Computed values

* NbO [P63/mmc]: GGA-PBE V/N 11.0 Å³/atom [experimental value: NbO (Pm-3m): volume 12.44 Å³/atom (diffraction)]